First-principles data

Compound & Symmetry & System & experimental value & Method & Atomic volume [Å3/atom] \\
\hline
W(NH₃)O₃ & Cm & - & - & r2SCAN & 10.0 \\
PbCl2-type ZrSb₂ & - & - & ZrSb2 (Pnnm): volume 24.13 Å³/atom (diffraction) & r2SCAN & 24.3 \\
TiMoS₄ & P-6m2 & (0001) biaxial strain, ε = -3% & - & PBE+D3(BJ) & 16.9 \\
Ga2Si2O7 & C2/m & no spin & - & r2SCAN & 10.4 \\
Ca4NF5 & Immm & - & - & r²SCAN+rVV10 & 14.7 \\
defect chalcopyrite CdIn2Se4 & I-4 & - & - & PET-OMAD-S (machine-learned potential) & 28.2 \\
Sc3AlN4 & I4/mmm & -1% biaxial strain in the (001) plane & - & MACE-MPA-0 (machine-learned potential) & 10.6 \\
YAg & R-3m & - & YAg (Pm-3m): volume 23.70 Å³/atom (diffraction) & PBEsol & 23.0 \\
LaAg₂F₉ & P4/nbm & - & - & r2SCAN & 18.4 \\
Na2PdF4 & P4/mmm & - & - & r²SCAN+rVV10 & 13.4 \\
ThRhSb & P6₃mc & - & - & r2SCAN & 25.4 \\
NaSbP₂S₆ & P2₁ & - & - & r2SCAN & 23.8 \\
fcc Ir & - & external pressure of 12 GPa & Ir (Fm-3m) at ambient pressure: volume 14.15 Å³/atom (diffraction) & r2SCAN & 13.8 \\
ceria (CeO₂) & Fm-3m & - & volume 13.18 Å³/atom (298 K, diffraction) & PET-OMat-S+D3(BJ) (machine-learned potential) & 13.4 \\
GaGeSe & R-3m & - & - & r²SCAN+rVV10 & 24.1 \\
GaBAs2 & R3m & -0.75% biaxial strain in the (0001) plane & - & revPBE & 18.9 \\
γ-Cu₃Sn & Fm-3m & - & Cu3Sn (Cmcm): volume 14.28 Å³/atom (293 K, diffraction) & PBEsol & 13.9 \\
Rb₂Cd₃SnAs₄ & Cm & - & - & r²SCAN+rVV10 & 28.8 \\
chalcopyrite CuBS₂ & - & - & - & r²SCAN+rVV10 & 13.9 \\
BaCuGa₃ & I4mm & - & - & r2SCAN & 21.3 \\
MgO & Fm-3m & - & volume 9.34 Å³/atom (diffraction) & LAK & 9.3 \\
PtSnO2 & R-3m & - & - & PBEsol & 14.5 \\
CdS & P6₃/mmc & (11-20) biaxial strain, ε = +3% & unstrained CdS (F-43m): volume 24.81 Å³/atom (diffraction) & PBEsol+D3 & 20.3 \\
Zr₃O & Pmma & - & Zr3O (R-3c): volume 17.83 Å³/atom (diffraction) & r2SCAN & 17.8 \\